{"formula": "HoBi", "sg": "Fm-3m, no. 225", "xc": "r2SCAN+rVV10", "ρ_calc [g/cm³]": 10.19, "energy above the lowest-energy combination of other phases [meV atom⁻¹]": -274, "density of states at the Fermi level [per eV per atom]": 0.12}
{"formula": "Li3BN2", "sg": "P42/mnm", "xc": "r2SCAN meta-GGA", "optical dielectric constant": 3.65}
{"formula": "PdTe5", "sg": "P-3m1, no. 164", "case": "wavelength: 532, thickness: 10", "xc": "GGA-PBEsol", "smallest principal value of ħω_p [eV]": 5.02, "reflectivity at 532 nm [%]": 83, "plasmonic figure of merit −ε′/ε″ at 532 nm": 1.97, "lightness L*": 93, "CIELAB a*": 0.00, "b* component in CIE L*a*b* color space": 1}
{"formula": "ordered AlP0.25As0.25Sb0.5", "sg": "I-42m, no. 121", "xc": "MS2", "me* [m_0]": 0.24}
{"formula": "ordered BaAlGe0.5Si0.5", "sg": "P-6m2, no. 187", "xc": "r2SCAN meta-GGA", "average volume per atom [Å3/atom]": 28.1}
{"formula": "InAl2N3", "sg": "I-4m2", "xc": "GGA-PBEsol", "Hill shear modulus [GPa]": 87.90, "isotropic Young's modulus in the Voigt–Reuss–Hill (VRH) scheme [GPa]": 226.3, "C11 [GPa]": 330.3, "C12 [GPa]": 60.33, "C13 [GPa]": 145.6}
{"formula": "MnBi2Te4", "sg": "R-3m", "case": "sheet, 2 layers", "xc": "vdW-DF-cx", "cleaving energy [J m-2]": 0.35}
{"formula": "La3Mg2Ag3Cd", "sg": "Amm2, no. 38", "xc": "r2SCAN meta-GGA", "average volume per atom [Å3/atom]": 26.0}
{"formula": "AlBN2", "sg": "P-4m2, no. 115", "xc": "GGA-PBEsol", "remark": "without LO-TO splitting", "highest-frequency Γ mode without LO–TO splitting [1/cm]": 940}
{"formula": "BeZnSe2", "sg": "R3m, no. 160", "case": "biaxially strained by +1.5% in the (0001) plane", "xc": "PET-OMAD-S (machine-learned potential)", "average volume per atom [Å3/atom]": 20.0}
{"formula": "diamond (C)", "case": "external pressure of 12 GPa", "xc": "LCBOP (force field)", "average volume per atom [Å3/atom]": 5.5, "measured": "C (Fd-3m) at ambient pressure: volume = 5.67 Å³/atom (diffraction)"}
{"formula": "ordered Al3Si0.5Ge0.5", "sg": "P-6m2, no. 187", "case": "+1.5% axial strain in the [1-100] direction", "xc": "GGA-PBE", "uniaxial tensile stress (negative in compression) [GPa]": 1.068}
{"formula": "AuGaBi", "sg": "P4/nmm", "xc": "GGA-PBE", "ρ_calc [g/cm³]": 10.57, "energy above the lowest-energy combination of other phases [meV atom⁻¹]": 60, "atomisation energy per atom [eV per atom]": 2.83, "density of states at the Fermi level [per eV per atom]": 0.41}
{"formula": "AgI3", "sg": "P-6m2, no. 187", "xc": "r2SCAN meta-GGA", "formation energy from the elements [eV per atom]": -0.08}
{"formula": "CaPd2Si2", "sg": "I4/mmm, no. 139", "case": "keeping the CaNi2Si2 lattice", "xc": "r2SCAN meta-GGA", "N(E) within ~0.2 eV of EF [states/eV per atom]": 0.494, "direction-averaged ωp [eV]": 4.956, "ab-plane unscreened plasma frequency [eV]": 4.632, "ωp ∥ c [eV]": 5.547, "⟨ρλ⟩ (orientational average) [10⁻¹⁶ Ω m²]": 11.66, "basal-plane ρλ [10⁻¹⁶ Ω m²]": 12.17}
{"formula": "BaMgSbF", "sg": "P4/nmm, no. 129", "xc": "HSE06 hybrid DFT", "theoretical Eg (direct) [eV]": 1.75}